Computed values

Li2SiAs2 (Ibam); r2SCAN; volume 20.0 Å³/atom
RuNi4Al5 (P4/mmm); MACE-MPA-0 (machine-learned potential); volume 12.4 Å³/atom
Al4Cu2Ag (R-3m); PBEsol; volume 14.7 Å³/atom
In2PtY8 (C2/m); r2SCAN; volume 28.8 Å³/atom
GaIn2F5 (I4mm); rVV10; volume 19.9 Å³/atom
InZn2AgTe4 (I-4); HSEsol; volume 30.2 Å³/atom
Au2Pd2Sr3Si4 (Immm); r2SCAN; volume 21.5 Å³/atom
Be2Cs2Br3Cl3 (P1); PET-OMat-S (machine-learned potential); volume 34.2 Å³/atom
YSeO (Cmce); PBEsol; volume 17.5 Å³/atom
CuNiSi4 (P4/mmm); r2SCAN; volume 13.9 Å³/atom
Zr2MgC (P63/mmc); PBEsol; volume 18.6 Å³/atom
PbNaF5 (C2/c); r2SCAN; volume 16.7 Å³/atom
tungsten dioxide (P63/mmc); r²SCAN+rVV10; volume 11.3 Å³/atom; vs observed: WO2 (P21/c): volume = 11.09 Å³/atom (diffraction)
CuBaF5 (C2/m); r2SCAN; volume 13.6 Å³/atom
IrRhNiCr (Pmm2); r2SCAN; volume 12.9 Å³/atom
Ag3AuCa (I4mm); HSE06; volume 22.1 Å³/atom
NiLa2P2 (P63/mmc); r2SCAN; volume 22.5 Å³/atom
Ni3CoSc4 (P4/mmm); r2SCAN (remark: doubtful); volume 15.6 Å³/atom
Al2Ag3Co2 (C2/m), under biaxial strain of -0.8% in the (001) plane; MACE-MPA-0 (machine-learned potential); volume 14.7 Å³/atom
NpRh2Li3S6 (C2/m); r2SCAN; volume 17.0 Å³/atom
CrPt (Pmma), -2% biaxial strain in the (001) plane; PBEsol; volume 12.9 Å³/atom
y-YDS; r2SCAN; volume 12.8 Å³/atom; vs observed: volume = 12.79 Å³/atom (diffraction)
BiBa2Br (C2/m); PBEsol; volume 41.3 Å³/atom
Zn8VHf3 (R3m); r2SCAN; volume 15.6 Å³/atom
Al2Cs2P2S (C2/m), under biaxial strain of +1% in the (001) plane; HSE12s+SOC; volume 28.3 Å³/atom
SnKS3 (P-1); PBEsol; volume 27.2 Å³/atom
stannite-type SnHgCu2Se4, ε_[110] = +1%, uniaxial; HISS; volume 24.6 Å³/atom; vs observed: unstrained SnHgCu2Se4 (I-42m): volume = 24.25 Å³/atom (diffraction)
silver antimony telluride (Cmmm); OFR2; volume 26.9 Å³/atom; vs observed: AgSbTe2 (P4/mmm): volume = 27.91 Å³/atom (293 K, diffraction)
TiRuO3 (R3c); r2SCAN; volume 10.3 Å³/atom
GaIrCaSrO6 (Cm), ε_[001] = +2%, uniaxial; PBEsol; volume 11.7 Å³/atom
AgMgCe (P-62m); r2SCAN; volume 25.6 Å³/atom
ReBi3O8 (Ia-3); HSE06; volume 14.2 Å³/atom